Calculated properties

- Y8As3NSe4 (R-3m): DFT-r2SCAN ħω_p (intraband, unscreened) 3.45 eV, smallest principal Drude plasma energy ħω_p 3.13 eV, lowest plasmon excitation energy 16.42 eV, solar absorptance at zero transmittance 60 %, T_lum (film thickness 10 nm) 73 %, hyperbolic spectral bandwidth Δ(ħω) 0.00 eV
- COS (R3m), at 4.5 GPa: r²SCANh calculated Eg (direct) 5.521 eV
- CsReF8 (P4/nmm): DFT-r2SCAN n(Cs 5p) per atom summed over filled states 6.0, centre of gravity of the occupied Cs 5p states with respect to the top of the valence band -3.63 eV, n(Re 5d) per atom summed over filled states 3.4, centre of gravity of the occupied Re 5d states with respect to the top of the valence band -5.37 eV, n(F 2p) per atom summed over filled states 5.4, centre of gravity of the occupied F 2p states with respect to the top of the valence band -2.14 eV
- Sc5NiAg4 (P4/mmm): DFT-r2SCAN calculated bandgap 0.00 eV
- Zr2RuIn (P4/mmm), at 4 GPa: DFT-PBEsol lowest zone-center optical phonon frequency (negative if imaginary) 88.90 cm⁻¹
- BaCu2S2(001) (Pnma)/LaCuOS(101) (P4/nmm) junction: r²SCAN+rVV10 with HSE06 band edges VBM of BaCu2S2 relative to LaCuOS 0.17 eV, CBM of BaCu2S2 relative to LaCuOS -0.65 eV
- Y2ScN3 (P-3m1), S atom occupying a N lattice site, site 2d at 1/3 2/3 0.85: DFT-HSE06 (remark: further charges may be stable) E(+/0) - E_VBM 0.99 eV, E_CBM - E(+/0) 0.00 eV
- K2CuMn2HS4 (C2/m): DFT-r2SCAN highest magnetic moment on any atom 3.98 μB, magnetic polarization J 0.00 T, min(E_non-FM) − EFM -251.1 meV per magnetic atom
- SrGaS3 (P-1), at 600 K: DFT-r2SCAN lattice heat conductivity 1.1 W/mK, monoisotopic lattice thermal conductivity 1.1 W/mK, κph with boundary scattering for 100 nm grains 0.89 W/mK, lattice heat diffusivity 0.64 mm²/s, volumetric specific heat at constant volume 1.68 MJ/(m³ K), heat-capacity-weighted anharmonic linewidth (% of frequency) 6.6
- MgSnTe2 (P3m1), at 300 K: r²SCAN+rVV10 cubic-to-harmonic force ratio in percent at classical thermal displacements 24, Γ_4ph as a percentage of Γ_total for heat-carrying phonons 15, percentage contribution of tunneling to thermal conductivity 3
- Ni2In3(0001) (P-3m1)/ScS(100) (Fm-3m) interface: r²SCAN+rVV10 interface separation energy 1.13 J m-2, shortest interfacial contact distance 2.84 Å, contact potential 1.55 eV
- Sc3HfN (R-3m): DFT-r2SCAN formation energy -0.86 eV/atom
- MgHg2Te3 (Cmc2_1), CB electrons: r²SCAN with spin–orbit coupling (remark: The undoped crystal's own electrons and holes change the coefficient by 10 μV/K or more up to 10¹⁸ per cm³ at 900 K, and the second set's often at heavier doping and lower temperature too. Those values hang on the gap, and on giving electrons and holes the same relaxation time. r2SCAN usually makes a gap too narrow. HSE06 gives these bands a gap of 0.83 eV) maximum power factor divided by relaxation time at 300 K 0.99 ×10¹⁰ W/(m K² s), maximum power factor divided by relaxation time at 600 K 2.7 ×10¹⁰ W/(m K² s), maximum power factor divided by relaxation time at 900 K 5.0 ×10¹⁰ W/(m K² s)
- Sc3RhO (Cmcm): DFT-r2SCAN worst-axis resistivity scaling figure of merit ρ0 × λ 33.5 ×10⁻¹⁶ Ω m²
- Na2CoSnO4 (P2/m), Bi atom occupying a Sn lattice site, 1 in 4: PBEsol+DMFT largest long-lived d-shell local moment in the paramagnetic state 2.904 μB, max. d-shell μ_inst 2.933 μB
- Y2CoPtC (P4/mmm): DFT-PBEsol DOS near EF (about ±0.4 eV) 0.487 states/eV per atom
- Ti2MnNiRh2Al2 (P-4m2): DFT-r2SCAN electric field gradient (EFG) Vzz at aluminum nuclei -0.63 ×10²¹ V/m², electric field gradient asymmetry η at the aluminum nucleus 0.59, magnitude of the Al quadrupole coupling constant 2.24 MHz, Al NQR frequency ν_NQR (highest line) 0.635 MHz
- Sr2BiV3O11 (P-1), vanadium on the Bi site: r²SCAN with HSE06 band edges (remark: further charges may be stable) number of singly occupied orbitals in the +2 charge state 0.00, number of singly occupied orbitals in the +1 charge state 1, number of singly occupied orbitals in the 0 charge state 2, number of singly occupied orbitals in the -1 charge state 3
- Ba3(BO3)As (P6_3/mmc), N atom occupying an O lattice site: r²SCAN with HSE06 band edges (remark: further charges may be stable) FWHM at 300 K of the luminescence from electron capture by a centre of charge 0 0.52 eV
- Ag4Al3 (R-3m): SCAN+rVV10 calculated bandgap 0.00 eV
- Sc4Pd2PtAg (R-3m): DFT-r2SCAN shear modulus 39.8 GPa, E-modulus 107 GPa, Poisson coefficient 0.35, calculated density 7.89 g/cc, hydrostatic bulk modulus 118 GPa, universal anisotropy 0.04
- SmP5O14 (P2_1/c): DFT-HSE06 (remark: 4f levels left out) calculated bandgap 7.54 eV
- Ti2CoIr2AgAl2 (P-4m2): DFT-r2SCAN Drude plasma frequency 3.37 eV, Fermi velocity vF (rms) 3.33 ×10⁵ m/s, ρλ 14.9 ×10⁻¹⁶ Ω m², lowest Drude plasma frequency 3.32 eV, largest principal plasma frequency 3.47 eV, resistivity–mean free path product along the best axis 13.9 ×10⁻¹⁶ Ω m²
- Sc4ZrAu5 (C2/m), (100) surface: DFT-r2SCAN workfunction 3.55 eV
- SrCuP (P6_3/mmc): DFT-r2SCAN per-axis rms displacement of Sr atoms from equilibrium at 0 K 0.042 Å, per-axis rms displacement of Cu atoms from equilibrium at 0 K 0.046 Å, per-axis rms displacement of P atoms from equilibrium at 0 K 0.050 Å
- NaGaPaCl6 (P-31c): r²SCAN+rVV10 shifted to the HSE06 gap ordinary index no at 589 nm (E ⊥ c) 1.78, c-axis refractive index at 589 nm 1.77
- RhIr2Cu (P4mm): DFT-r2SCAN electric field gradient (EFG) Vzz at rhodium nuclei 2.55 ×10²¹ V/m², electric field gradient asymmetry η at the rhodium nucleus 0.00, electric field gradient (EFG) Vzz at copper nuclei 0.42 ×10²¹ V/m², electric field gradient asymmetry η at the copper nucleus 0.00, magnitude of the Cu quadrupole coupling constant 2.25 MHz, Cu NQR frequency ν_NQR (highest line) 1.12 MHz
- Sc6AlN7 (Immm): PET-OMAD-S (machine-learned potential) lowest zone-center optical phonon frequency (negative if imaginary) 75.32 cm⁻¹
- Co2Rh5Ir3 (C2/m): DFT-r2SCAN net magnetic moment μ 0.00 μ_B/atom
- SrTiO3 (R-3), -1.5% biaxial strain in the (10-10) plane: DFT-PBEsol (remark: without LO-TO splitting) ω_max(Γ) 698 cm⁻¹ [measured: unstrained SrTiO3 (cubic perovskite, Pm-3m): highest zone-centre phonon = 546 cm⁻¹ (earlier experimental reports)]
- Ba2TbInSe5 (Cmc2_1): r²SCAN+rVV10 minimum In–Se interatomic distance 2.52 Å, minimum Tb–Se interatomic distance 2.76 Å, minimum Ba–Se interatomic distance 3.26 Å
- terlinguaite (Hg2OCl): DFT-r2SCAN percentage change in lattice constant a for a volume change of 1% 0.44, relative change in lattice constant b (%) for a volume expansion of 1% 0.25, relative change in cell parameter c (%) for a relative volume change of 1% 0.36